Computed values

Compound  Space group  System  Method  Result  measured
α-NbO2  I41/a  -  optB86b-vdW  cell parameter a 13.707 Å; cell parameter along the c axis 6.023 Å  a = 13.71, c = 5.985 Å (tetragonal, superstructure cell of rutile type)
orthorhombic Zr₃TaC₄  Cmmm, no. 65  -  DFT (r2SCAN)  cell parameter a 6.571 Å; lattice parameter b 9.279 Å; cell parameter along the c axis 3.279 Å; crystallographic density Dx 8.350 g/cm^3; avg. NN distance rNN 2.295 Å  -
Zn2SiO4  R-3  -  HSEsol  cell parameter a 13.867 Å; cell parameter along the c axis 9.235 Å  a = 13.971, c = 9.334 Å (willemite)
tetragonal LaBi  P4/mmm, no. 123  at 3 GPa  DFT (r2SCAN)  cell parameter a 4.225 Å; cell parameter along the c axis 3.455 Å; crystallographic density Dx 9.367 g/cm^3; avg. NN distance rNN 3.451 Å; shortest center-to-vertex distance in the Bi coordination polyhedron 3.451 Å; longest Bi bond length in the first coordination shell 3.455 Å  -
triclinic C₆H₈B₂Te₄  P1̄, no. 2  -  HSE06+D3  cell parameter a 4.756 Å; lattice parameter b 7.018 Å; cell parameter along the c axis 11.04 Å; crystallographic density Dx 2.877 g/cm^3; avg. NN distance rNN 1.394 Å; shortest center-to-vertex distance in the Te coordination polyhedron 1.661 Å  -
cubic EuB₆  Pm3̄m, no. 221  -  DFT (PBEsol)  cell parameter a 4.126 Å  a = 4.184 Å (CaB6 type, single crystal, X-ray diffraction)
W2MoGe3Si3  I4mm  -  DFT (PBEsol)  cell parameter a 3.250 Å; cell parameter along the c axis 24.04 Å; crystallographic density Dx 10.02 g/cm^3; avg. NN distance rNN 2.608 Å; shortest interatomic distance d_min 2.585 Å  -
IrCo5Ni4  P3m1  -  DFT (r2SCAN)  cell parameter a 2.540 Å; cell parameter along the c axis 20.12 Å; crystallographic density Dx 10.65 g/cm^3; avg. NN distance rNN 2.454 Å  -
triclinic CaScMg₄Cu₄  P1̄, no. 2  -  DFT (PBEsol)  cell parameter a 5.308 Å; lattice parameter b 6.493 Å; cell parameter along the c axis 6.496 Å; crystallographic density Dx 3.718 g/cm^3; avg. NN distance rNN 2.577 Å  -
orthorhombic W₅Ag  Cmmm, no. 65  -  DFT (r2SCAN)  cell parameter a 4.553 Å; lattice parameter b 9.329 Å; cell parameter along the c axis 4.571 Å; crystallographic density Dx 17.57 g/cm^3; avg. NN distance rNN 2.721 Å  -
HfCo2NiSi5  P3m1  Ge substituting for Si (site 5 of 5), 1 in 20  DFT (r2SCAN)  cell parameter a 3.865 Å; cell parameter along the c axis 9.677 Å; mean dopant–neighbour distance over the 4 closest atoms 2.374 Å; ΔV_atom/V_atom 0.574 %  -
monoclinic TaCl₅  C2/m, no. 12  -  r²SCAN+D3  cell parameter a 18.381 Å; lattice parameter b 17.816 Å; cell parameter along the c axis 5.852 Å; unit cell parameter beta 90.56 °  -
h-YInO₃  -  Ta substitutional on Y (site 2 of 2), 1 in 6  DFT (PBEsol)  cell parameter a 6.214 Å; cell parameter along the c axis 12.36 Å; mean dopant–neighbour distance over the 7 closest atoms 2.121 Å; ΔV_atom/V_atom -0.680 %  -
PtGaSi  -  (101)-oriented film, about 10 Å thick (on the ordered crystal's own axes)  DFT (PBEsol)  cell parameter a 4.100 Å; lattice parameter b 7.197 Å; avg. NN distance rNN 2.478 Å; separation of the outermost nuclei along the surface normal 8.341 Å  -
AgInSn  P2/m  -  DFT (PBEsol)  cell parameter a 6.685 Å; lattice parameter b 3.086 Å; cell parameter along the c axis 6.779 Å; crystallographic density Dx 8.414 g/cm^3; avg. NN distance rNN 2.964 Å; conventional unit-cell parameter β 105.5 °  -
PdNb2Se6  C2/m  +1.5% biaxial strain in the (100) plane  r²SCAN+D3(BJ)  cell parameter a 13.26 Å; lattice parameter b 3.591 Å; cell parameter along the c axis 8.745 Å; crystallographic density Dx 6.372 g/cm^3; avg. NN distance rNN 2.548 Å; shortest center-to-vertex distance in the Nb coordination polyhedron 2.581 Å  -
tetragonal Fr₂WOCl₅  I4mm, no. 107  +1% biaxial strain in the (001) plane  DFT (r2SCAN)  cell parameter a 7.321 Å; crystallographic density Dx 4.777 g/cm^3; avg. NN distance rNN 2.545 Å  -
tetragonal FeAl₃Si₂  I4cm, no. 108  Co substitutional on Fe, 1 in 4  DFT (r2SCAN)  cell parameter a 6.002 Å; cell parameter along the c axis 9.507 Å; mean dopant–neighbour distance over the 10 closest atoms 2.476 Å; ΔV_atom/V_atom -0.145 %  -
monoclinic MnTe₅  P2/m, no. 10  -  DFT (PBEsol)  cell parameter a 4.025 Å; lattice parameter b 6.059 Å; cell parameter along the c axis 7.448 Å; crystallographic density Dx 6.574 g/cm^3; avg. NN distance rNN 2.867 Å; conventional unit-cell parameter β 105.5 °  -
InNiF6  R-3  +3% uniaxial strain along [0001]  DFT (r2SCAN)  cell parameter a 4.999 Å; cell parameter along the c axis 14.15 Å; crystallographic density Dx 4.678 g/cm^3; avg. NN distance rNN 1.923 Å; shortest center-to-vertex distance in the In coordination polyhedron 2.086 Å; longest In bond length in the first coordination shell 2.086 Å  -
orthorhombic ordered Ta₀.₅Nb₀.₅As  Imm2, no. 44  +1.2% biaxial strain in the (001) plane  DFT (r2SCAN)  cell parameter a 3.483 Å; lattice parameter b 3.499 Å; cell parameter along the c axis 11.62 Å; crystallographic density Dx 9.937 g/cm^3; avg. NN distance rNN 2.623 Å; shortest center-to-vertex distance in the As coordination polyhedron 2.621 Å  -
monoclinic Mg₂Ir₂Ga₃  C2/m, no. 12  -  DFT (r2SCAN)  cell parameter a 9.492 Å; lattice parameter b 3.873 Å; cell parameter along the c axis 6.882 Å; crystallographic density Dx 9.042 g/cm^3; avg. NN distance rNN 2.563 Å; conventional unit-cell parameter β 111.2 °  -
monoclinic NiTe₅  P2/m, no. 10  -  DFT (r2SCAN)  cell parameter a 5.174 Å; lattice parameter b 4.010 Å; cell parameter along the c axis 8.365 Å; crystallographic density Dx 6.665 g/cm^3; avg. NN distance rNN 2.682 Å; average distance d_avg from Ni to the 6 nearest atoms 2.624 Å  -
delafossite LuAgO₂  -  -  hybrid DFT (HSE06)  cell parameter a 3.427 Å; cell parameter along the c axis 18.66 Å; crystallographic density Dx 8.261 g/cm^3; avg. NN distance rNN 2.109 Å; average distance d_avg from Ag to the 2 nearest atoms 2.066 Å  a = 3.409, c = 18.588 Å (powder XRD)
Y2ScInO  P4/mmm  -  DFT (r2SCAN)  cell parameter a 4.801 Å; cell parameter along the c axis 4.437 Å  -
rhombohedral Ag₃Au₃O₄  R3̄m, no. 166  -  DFT (r2SCAN)  cell parameter a 6.556 Å; cell parameter along the c axis 13.34 Å; crystallographic density Dx 9.816 g/cm^3; avg. NN distance rNN 2.022 Å  -
hexagonal YTeH  P6̄m2, no. 187  -  DFT (r2SCAN)  cell parameter a 4.007 Å; cell parameter along the c axis 4.231 Å; crystallographic density Dx 6.139 g/cm^3; avg. NN distance rNN 2.587 Å; shortest center-to-vertex distance in the Y coordination polyhedron 2.314 Å; longest Y bond length in the first coordination shell 2.314 Å  a = 4.01 Å
trigonal Ag₉In₅  P3m1, no. 156  Al substitutional on In (site 2 of 5), 6.67% Al  DFT (r2SCAN)  cell parameter a 3.036 Å; cell parameter along the c axis 35.23 Å; mean dopant–neighbour distance over the 9 closest atoms 2.961 Å; ΔV_atom/V_atom -0.827 %  -
tetragonal Pd₃Ni₃GeSi₅  P4mm, no. 99  -3.6% uniaxial strain along [110]  DFT (r2SCAN)  cell parameter a 3.218 Å; cell parameter along the c axis 14.88 Å; crystallographic density Dx 7.639 g/cm^3; avg. NN distance rNN 2.357 Å; shortest center-to-vertex distance in the Ni coordination polyhedron 2.293 Å; longest Ni bond length in the first coordination shell 2.866 Å  -
rhombohedral PtTe  R3̄m, no. 166  -  optB88-vdW  cell parameter a 4.011 Å; cell parameter along the c axis 20.546 Å  a = 3.961, c = 19.815 Å (ZrCl-type rhombohedral, 200 K, hexagonal setting, single crystal x-ray diffraction)
Mg2TaN3  C2/c  -  DFT (r2SCAN)  cell parameter a 9.464 Å; lattice parameter b 6.158 Å; cell parameter along the c axis 5.682 Å  -
Fr2ZnTe2  Ibam  -  DFT (r2SCAN)  cell parameter a 8.014 Å; lattice parameter b 15.59 Å; cell parameter along the c axis 7.230 Å; crystallographic density Dx 5.637 g/cm^3; avg. NN distance rNN 3.185 Å  -